CaYMn2O6 in Pmn21
functional: r2SCAN
largest atomic moment: 2.98 μB
magnetisation: 0.76 T
size of the spin polarisation at Fermi level: 100 %
lead of parallel spins over the best other order: 23 meV per magnetic atom

MnCl2 in Pnnm
functional: r2SCAN+U
largest atomic moment: 4.49 μB
magnetisation: 0.00 T
lead of parallel spins over the best other order: -28.6 meV per magnetic atom

Zr2TiAl in Fm-3m
functional: PBE
largest atomic moment: 1.22 μB
magnetisation: 0.00 T
size of the spin polarisation at Fermi level: 0.0 %
lead of parallel spins over the best other order: -32 meV per magnetic atom

orthorhombic Mn₅O₈ in Imm2
functional: r2SCAN+U
remark: the magnetic order is undecided
largest atomic moment: 4.01 μB
magnetisation: 0.71 T
lead of parallel spins over the best other order: -7 meV per magnetic atom
experiment: Mn5O8 (C2/m): ordered moment = 3.8 μB (for Mn, give or take 0.2, the largest of three sites, at 9 K, by neutron diffraction, on a powder)